Calculated properties

Task: estimate the r2SCAN result for ZnGeTeO$_{6}$ in P$\bar{3}$1c.
Answer: formation energy -1.43 eV per atom

Task: estimate the r2SCAN result for SnNiN$_{2}$ in I$\bar{4}$2d.
Answer: density of electronic states g(E) within roughly 0.2 eV on either side of the Fermi level 0.638 states/eV per atom

Q: What does PET-MAD-S 1.6 (machine-learned potential) give for rhombohedral perovskite LAO (+1.5% shear strain between [1-100] and [11-20])?
A: The strain energy per atom is 0.947 meV/atom and the shear stress σ$_{s}$ is 1.935 GPa.

Task: estimate the r²SCAN with HSE06 band edges result for a nitrogen-for-oxygen substitution (N$_{O}$) in monazite-type bismuth phosphate in P2$_{1}$/c (site 4e at 0.35 0.6 0.04).
Answer: zero-phonon energy for electron capture at a centre of charge 0 3.61 eV, relaxation energy for electron capture in charge state 0 1.34 eV, mean phonon energy E$_{ph}$ for capture of an electron by the 0 charge state 64 meV, lower bound on the Huang–Rhys factor S for electron capture in charge state 0 21.0, classical ΔE$_{b}$ for nonradiative electron capture at charge 0 0.96 eV and PL peak position for radiative electron capture by the 0 charge state 2.27 eV

Task: estimate the BLYP result for cadmium chromium selenide (CdCr$_{2}$Se$_{4}$) in Fd$\bar{3}$m (on the lattice of CdCr2S4).
Answer: density of electronic states g(E) within roughly 0.4 eV on either side of the Fermi level 0.174 states/eV per atom, spin polarization around the Fermi energy 82.43 % and highest spin moment of any atom 2.979 μ_B

Q: What does r²SCAN+U give for BaSr2CuF8 in P-1?
A: The volume is 16.3 Å³ per atom.

Q: What does r2SCAN give for Na2LiZnCl5 in Cmc21?
A: The electric field gradient V$_{zz}$ at Li is 0.075 ×10²¹ V/m², the Li quadrupolar asymmetry parameter η$_{Q}$ is 0.15, the magnitude of C$_{Q}$(Li) is 0.072 MHz, the highest Li NQR frequency is 0.036 MHz, the electric field gradient V$_{zz}$ at Zn is -2.18 ×10²¹ V/m² and the Zn quadrupolar asymmetry parameter η$_{Q}$ is 0.13.

Task: estimate the r²SCAN+rVV10 result for Cu(001) on MoO2(−101) (tugarinovite structure).
Answer: work of separation (WoS) 1.39 J m-2, interfacial work of adhesion (bounded above by 2γ of the metal) 1.39 J m-2, Young's contact angle 108 deg and interface spacing 1.49 Å

Task: estimate the r2SCAN result for Ti$_{6}$NiN$_{4}$ in Cmcm.
Answer: unscreened plasma energy of the conduction electrons 3.00 eV, minimum Drude plasma frequency over polarization directions 2.33 eV, energy of the lowest plasmon mode 13.46 eV, −ε$_{1}$/ε$_{2}$ at 633 nm 0.23, absorptance averaged over the solar spectrum in the opaque limit 41 % and visible light transmittance of a 10 nm film 31 %

Q: What does PBEsol give for PtMn$_{3}$N antiperovskite (on the lattice of Mn3CuN)?
A: The lowest zone-center optical phonon frequency (negative if imaginary) is -121.0 cm⁻¹.

Q: What does PBEsol give for aluminum oxide (Al$_{2}$O$_{3}$) in Pnnm?
A: The volume is 13.6 Å³ per atom.
Measurements on Al2O3 (R-3c) find a volume of 8.53 Å³/atom (diffraction).

Task: estimate the r²SCAN with HSE06 band edges result for an Er-for-Cu substitution in enargite-type Cu₃PS₄ (2a position with (x, y, z) = (0, 0.15, 0)).
Answer: 0–0 transition energy for hole capture starting from charge state +1 1.20 eV, E$_{rel}$ (h⁺ capture at q = +1) 0.31 eV, mean phonon energy ħω for hole capture at q = +1 33 meV, lower bound to the Huang-Rhys S factor for hole capture at a centre in charge state +1 9.5, classical nonradiative hole-trapping barrier (defect charge +1 before capture) 0.62 eV and peak emission energy E$_{em}$ for hole capture at charge +1 (if radiative) 0.88 eV